DFT results

ordered Ge$_{0.75}$Si$_{0.25}$C (Cm) was studied in MACE-MPA-0 (machine-learned potential), where its heat of formation equals 0.67 eV per atom.
Within r²SCAN, BaIrZn$_{3}$ (Imma) is found to have a calculated density of 7.76 g/cc.
Sc$_{2}$ZnGe$_{2}$ (P4/mbm) was studied in r²SCAN, where its cell volume per atom equals 18.1 Å³/atom.
NiZn3 (I4/mmm) was studied in r²SCAN, where its total magnetic moment per atom equals 0.00 μ_B/atom.
rock-salt NdS(100) on a bcc Ta(100) substrate was studied in r2SCAN+rVV10, where its ideal work of separation (W$_{sep}$) equals 1.83 J m-2, its shortest nearest-neighbour distance across the interface equals 2.47 Å and its V$_{CPD}$ equals -1.63 eV.
Experiment gives unstrained Sn (I41/amd) an electron–phonon coupling constant of 0.69 (by McMillan's formula, from measured Tc with mu*=0.1 and mean phonon frequency 110 K). β-Sn (I41/amd) (-1.2% biaxial strain in the (100) plane) was studied in r²SCAN, where its λ$_{e}$-ph equals 0.726 and its electronic mean free path at T = 300 K equals 9.358 nm.
Experimentally, Sm2O3 (C2/m) has a shear modulus of 54.8 GPa (polycrystal, room-temperature moduli extrapolated linearly to zero porosity) and a bulk modulus of 153 GPa (powder, pressure-volume equation of state). Experimentally, Sm2O3 (phase not stated) has a Young's modulus of 183 GPa (293 K), a Poisson's ratio of 0.32 (293 K) and a density of 7.68 g/cm³. hexagonal Sm$_{2}$O$_{3}$ (P$\bar{3}$m1) was studied in r²SCAN, where its shear modulus G equals 50.6 GPa, its tensile modulus equals 136 GPa, its Poisson ratio (ν) equals 0.34, its calculated density equals 7.89 g/cc, its hydrostatic bulk modulus equals 138 GPa and its universal anisotropy index A^U equals 3.6.
Within HSE, C on O's site in amorphous Sc2O3 (mean over sites) (remark: this method missed its lab check; a learned potential made the glass; only 3 of 6 sites gave a value) is found to have a vertical CTL (+2 → +1) vs. VBM of 4.21 eV and an E$_{c}$ − E$_{vert}$(+2→+1) of 1.29 eV.